1. AlHf3N (space group Cmcm, #63), at 300 K: r²SCAN (remark: metallic, and in good metals electrons carry most of the heat; the lattice part leaves out scattering by electrons, so may be too high) electronic thermal conductivity by Wiedemann Franz at 300 K 24 W/(m K), lattice thermal conductivity (a) 25 W/(m K), lattice thermal conductivity (b) 13 W/(m K), lattice thermal conductivity (c) 21 W/(m K) [measured: AlHf3N (phase not stated): thermal conductivity = 11.7 W/(m K) (ceramic)]
2. WMoRh6 (space group P-6m2): r²SCAN (remark: metallic, and in good metals electrons carry most of the heat) electronic thermal conductivity by Wiedemann Franz at 300 K 35 W/(m K), bulk over shear modulus 2.09, longitudinal sound speed 6.13 km/s, transverse sound speed 3.31 km/s, mean sound speed 3.70 km/s, Debye temperature 456 K, minimum lattice thermal conductivity 1.2 W/(m K)
3. GaAu2Ti3 (space group P4/mmm, #123): r²SCAN (remark: metallic, and in good metals electrons carry most of the heat) electronic thermal conductivity by Wiedemann Franz at 300 K 26 W/(m K), bulk over shear modulus 2.17, longitudinal sound speed 4.72 km/s, transverse sound speed 2.52 km/s, mean sound speed 2.82 km/s, Debye temperature 330 K, minimum lattice thermal conductivity 0.84 W/(m K)
4. Pd3Mg2Sc (space group P4/mmm, #123): r²SCAN (remark: metallic, and in good metals electrons carry most of the heat) electronic thermal conductivity by Wiedemann Franz at 300 K 96 W/(m K), bulk over shear modulus 4.43, longitudinal sound speed 4.47 km/s, transverse sound speed 1.86 km/s, mean sound speed 2.10 km/s, Debye temperature 246 K, minimum lattice thermal conductivity 0.70 W/(m K)
5. Pd7Se4 (space group P21212, #18), at 300 K: r²SCAN (remark: metallic, and in good metals electrons carry most of the heat; the lattice part leaves out scattering by electrons, so may be too high) electronic thermal conductivity by Wiedemann Franz at 300 K 7.9 W/(m K), lattice thermal conductivity (a) 1.2 W/(m K), lattice thermal conductivity (b) 1.4 W/(m K), lattice thermal conductivity (c) 1.7 W/(m K)
6. InRh4MgSc2 (space group P4/mmm, #123): r²SCAN (remark: metallic, and in good metals electrons carry most of the heat) electronic thermal conductivity by Wiedemann Franz at 300 K 95 W/(m K), bulk over shear modulus 2.09, longitudinal sound speed 5.47 km/s, transverse sound speed 2.96 km/s, mean sound speed 3.30 km/s, Debye temperature 390 K, minimum lattice thermal conductivity 1.0 W/(m K)
7. YNi4Ga (space group Cmmm): r²SCAN (remark: metallic, and in good metals electrons carry most of the heat) electronic thermal conductivity by Wiedemann Franz at 300 K 55 W/(m K), bulk over shear modulus 2.17, longitudinal sound speed 5.63 km/s, transverse sound speed 3.01 km/s, mean sound speed 3.36 km/s, Debye temperature 418 K, minimum lattice thermal conductivity 1.1 W/(m K)
8. AgCu4Dy (space group F-43m, #216): r²SCAN (remark: metallic, and in good metals electrons carry most of the heat) electronic thermal conductivity by Wiedemann Franz at 300 K 24 W/(m K), bulk over shear modulus 2.84, longitudinal sound speed 4.26 km/s, transverse sound speed 2.09 km/s, mean sound speed 2.35 km/s, Debye temperature 285 K, minimum lattice thermal conductivity 0.78 W/(m K)
9. In3BiTe2 (space group I4/mmm, #139): r2SCAN+rVV10 (remark: metallic, and in good metals electrons carry most of the heat) electronic thermal conductivity by Wiedemann Franz at 300 K (r2SCAN) 30 W/(m K), bulk over shear modulus 2.16, longitudinal sound speed 3.27 km/s, transverse sound speed 1.75 km/s, mean sound speed 1.95 km/s, Debye temperature 187 K, minimum lattice thermal conductivity 0.39 W/(m K)
10. SnNbTiC (space group P63mc, #186): r²SCAN (remark: metallic, and in good metals electrons carry most of the heat) electronic thermal conductivity by Wiedemann Franz at 300 K 27 W/(m K), bulk over shear modulus 1.95, longitudinal sound speed 6.05 km/s, transverse sound speed 3.34 km/s, mean sound speed 3.72 km/s, Debye temperature 446 K, minimum lattice thermal conductivity 1.2 W/(m K)
11. Ti4CuAg (space group P4/mmm): r²SCAN (remark: metallic, and in good metals electrons carry most of the heat) electronic thermal conductivity by Wiedemann Franz at 300 K 18 W/(m K), bulk over shear modulus 2.38, longitudinal sound speed 5.65 km/s, transverse sound speed 2.93 km/s, mean sound speed 3.28 km/s, Debye temperature 387 K, minimum lattice thermal conductivity 1.0 W/(m K)
12. C40 TiSi2 (space group P6222): r²SCAN (remark: metallic, and in good metals electrons carry most of the heat) electronic thermal conductivity by Wiedemann Franz at 300 K 54 W/(m K), bulk over shear modulus 1.19, longitudinal sound speed 8.82 km/s, transverse sound speed 5.56 km/s, mean sound speed 6.11 km/s, Debye temperature 756 K, minimum lattice thermal conductivity 1.9 W/(m K) [measured: TiSi2 (Fddd): longitudinal speed of sound = 8.63 km/s (at room temperature, from the elastic constants, on a single crystal), transverse speed of sound = 5.34 km/s (at room temperature, from the elastic constants, on a single crystal), mean speed of sound = 5.894 km/s (single crystal, Hill average of Nakamura's measured single-crystal elastic constants), Debye temperature = 727 K (single crystal, from elastic constants, Hill average of Nakamura's measured single-crystal elastic constants)]
13. Cu2Y (space group Imma, #74): r²SCAN (remark: metallic, and in good metals electrons carry most of the heat) electronic thermal conductivity by Wiedemann Franz at 300 K 24 W/(m K), bulk over shear modulus 4.69, longitudinal sound speed 4.08 km/s, transverse sound speed 1.66 km/s, mean sound speed 1.88 km/s, Debye temperature 216 K, minimum lattice thermal conductivity 0.61 W/(m K) [measured: Debye temperature = 236 K (polycrystal, calorimetric, heat capacity fit)]
14. Pt3Ni5 (space group P4/mmm, #123): r²SCAN (remark: metallic, and in good metals electrons carry most of the heat) electronic thermal conductivity by Wiedemann Franz at 300 K (PBEsol) 170 W/(m K), bulk over shear modulus 2.42, longitudinal sound speed 4.92 km/s, transverse sound speed 2.54 km/s, mean sound speed 2.84 km/s, Debye temperature 365 K, minimum lattice thermal conductivity 1.0 W/(m K)
15. La2YSn (space group P4/mmm): r²SCAN (remark: metallic, and in good metals electrons carry most of the heat) electronic thermal conductivity by Wiedemann Franz at 300 K (PBEsol) 9.4 W/(m K), bulk over shear modulus 1.64, longitudinal sound speed 3.59 km/s, transverse sound speed 2.08 km/s, mean sound speed 2.31 km/s, Debye temperature 220 K, minimum lattice thermal conductivity 0.44 W/(m K)
16. CdHf (space group P4/nmm, #129): r²SCAN (remark: metallic, and in good metals electrons carry most of the heat) electronic thermal conductivity by Wiedemann Franz at 300 K 42 W/(m K), bulk over shear modulus 2.25, longitudinal sound speed 3.51 km/s, transverse sound speed 1.86 km/s, mean sound speed 2.08 km/s, Debye temperature 223 K, minimum lattice thermal conductivity 0.52 W/(m K)
17. orthorhombic NiGe, at 300 K: r²SCAN (remark: metallic, and in good metals electrons carry most of the heat; the lattice part leaves out scattering by electrons, so may be too high) electronic thermal conductivity by Wiedemann Franz at 300 K 67 W/(m K), lattice thermal conductivity 7.1 W/(m K), isotopically pure lattice thermal conductivity 7.3 W/(m K), lattice thermal conductivity in 100 nm grains 5.2 W/(m K), lattice thermal diffusivity 2.4 mm²/s, isochoric heat capacity 2.90 MJ/(m³ K), heat capacity weighted anharmonic linewidth percent of frequency 1.3
18. Ni3Mg2P (space group R-3m, #166): r²SCAN (remark: metallic, and in good metals electrons carry most of the heat) electronic thermal conductivity by Wiedemann Franz at 300 K 46 W/(m K), bulk over shear modulus 1.81, longitudinal sound speed 6.67 km/s, transverse sound speed 3.76 km/s, mean sound speed 4.18 km/s, Debye temperature 535 K, minimum lattice thermal conductivity 1.5 W/(m K)
19. Ni5GaAs (space group P4/mmm): r²SCAN (remark: metallic, and in good metals electrons carry most of the heat) electronic thermal conductivity by Wiedemann Franz at 300 K 55 W/(m K), bulk over shear modulus 2.23, longitudinal sound speed 5.89 km/s, transverse sound speed 3.12 km/s, mean sound speed 3.49 km/s, Debye temperature 455 K, minimum lattice thermal conductivity 1.3 W/(m K)
20. GaZrCu2 (space group Fm-3m, #225): r²SCAN (remark: metallic, and in good metals electrons carry most of the heat) electronic thermal conductivity by Wiedemann Franz at 300 K (PBEsol) 33 W/(m K), bulk over shear modulus 3.21, longitudinal sound speed 4.98 km/s, transverse sound speed 2.34 km/s, mean sound speed 2.63 km/s, Debye temperature 319 K, minimum lattice thermal conductivity 0.89 W/(m K)
21. Sc2MgZrO (space group P4/mmm): r²SCAN (remark: metallic, and in good metals electrons carry most of the heat) electronic thermal conductivity by Wiedemann Franz at 300 K 21 W/(m K), bulk over shear modulus 1.62, longitudinal sound speed 6.70 km/s, transverse sound speed 3.90 km/s, mean sound speed 4.33 km/s, Debye temperature 492 K, minimum lattice thermal conductivity 1.2 W/(m K)
22. GaPtPd2 (space group Fmmm, #69): r²SCAN (remark: metallic, and in good metals electrons carry most of the heat) electronic thermal conductivity by Wiedemann Franz at 300 K 31 W/(m K), bulk over shear modulus 3.84, longitudinal sound speed 4.33 km/s, transverse sound speed 1.90 km/s, mean sound speed 2.15 km/s, Debye temperature 260 K, minimum lattice thermal conductivity 0.75 W/(m K)
23. Ti2GeSi (space group Amm2, #38): r²SCAN (remark: metallic, and in good metals electrons carry most of the heat) electronic thermal conductivity by Wiedemann Franz at 300 K 29 W/(m K), bulk over shear modulus 1.68, longitudinal sound speed 7.00 km/s, transverse sound speed 4.03 km/s, mean sound speed 4.48 km/s, Debye temperature 537 K, minimum lattice thermal conductivity 1.4 W/(m K)
24. Au3Rb2 (space group Immm, #71): r²SCAN (remark: metallic, and in good metals electrons carry most of the heat) electronic thermal conductivity by Wiedemann Franz at 300 K 40 W/(m K), bulk over shear modulus 2.32, longitudinal sound speed 2.58 km/s, transverse sound speed 1.35 km/s, mean sound speed 1.51 km/s, Debye temperature 146 K, minimum lattice thermal conductivity 0.31 W/(m K)
25. V5Ge (space group Cmmm, #65): r²SCAN (remark: metallic, and in good metals electrons carry most of the heat) electronic thermal conductivity by Wiedemann Franz at 300 K 15 W/(m K), bulk over shear modulus 2.55, longitudinal sound speed 6.48 km/s, transverse sound speed 3.29 km/s, mean sound speed 3.69 km/s, Debye temperature 462 K, minimum lattice thermal conductivity 1.3 W/(m K)
26. Al2Mg6Sr (space group P4/mmm, #123): r²SCAN (remark: metallic, and in good metals electrons carry most of the heat) electronic thermal conductivity by Wiedemann Franz at 300 K 69 W/(m K), bulk over shear modulus 1.62, longitudinal sound speed 5.81 km/s, transverse sound speed 3.38 km/s, mean sound speed 3.75 km/s, Debye temperature 385 K, minimum lattice thermal conductivity 0.83 W/(m K)
27. rock-salt ScSe (space group Fm-3m): r²SCAN (remark: metallic, and in good metals electrons carry most of the heat) electronic thermal conductivity by Wiedemann Franz at 300 K 11 W/(m K), bulk over shear modulus 1.99, longitudinal sound speed 5.41 km/s, transverse sound speed 2.97 km/s, mean sound speed 3.31 km/s, Debye temperature 361 K, minimum lattice thermal conductivity 0.85 W/(m K)
28. ZrTe4 (space group P4/mcc): r2SCAN+rVV10 (remark: metallic, and in good metals electrons carry most of the heat) electronic thermal conductivity by Wiedemann Franz at 300 K (r2SCAN) 8.1 W/(m K), bulk over shear modulus 1.26, longitudinal sound speed 3.17 km/s, transverse sound speed 1.97 km/s, mean sound speed 2.17 km/s, Debye temperature 204 K, minimum lattice thermal conductivity 0.40 W/(m K)
29. CrP2 (space group C2/m, #12): r²SCAN (remark: metallic, and in good metals electrons carry most of the heat) electronic thermal conductivity by Wiedemann Franz at 300 K 16 W/(m K), bulk over shear modulus 1.22, longitudinal sound speed 8.62 km/s, transverse sound speed 5.39 km/s, mean sound speed 5.94 km/s, Debye temperature 761 K, minimum lattice thermal conductivity 2.0 W/(m K)
30. Pd8Nb (space group I4/mmm, #139): r²SCAN (remark: metallic, and in good metals electrons carry most of the heat) electronic thermal conductivity by Wiedemann Franz at 300 K 86 W/(m K), bulk over shear modulus 2.94, longitudinal sound speed 4.96 km/s, transverse sound speed 2.40 km/s, mean sound speed 2.69 km/s, Debye temperature 325 K, minimum lattice thermal conductivity 0.89 W/(m K)
31. RhIr (space group R-3m): r²SCAN (remark: metallic, and in good metals electrons carry most of the heat) electronic thermal conductivity by Wiedemann Franz at 300 K 130 W/(m K), bulk over shear modulus 1.64, longitudinal sound speed 5.86 km/s, transverse sound speed 3.40 km/s, mean sound speed 3.77 km/s, Debye temperature 467 K, minimum lattice thermal conductivity 1.2 W/(m K)
32. Zr2S (space group Pnnm), at 300 K: r²SCAN (remark: metallic, and in good metals electrons carry most of the heat; the lattice part leaves out scattering by electrons, so may be too high) electronic thermal conductivity by Wiedemann Franz at 300 K (PBEsol) 6.1 W/(m K), lattice thermal conductivity within one 100 nm grain (a) 3.1 W/(m K), lattice thermal conductivity within one 100 nm grain (b) 2.8 W/(m K), lattice thermal conductivity within one 100 nm grain (c) 7.6 W/(m K)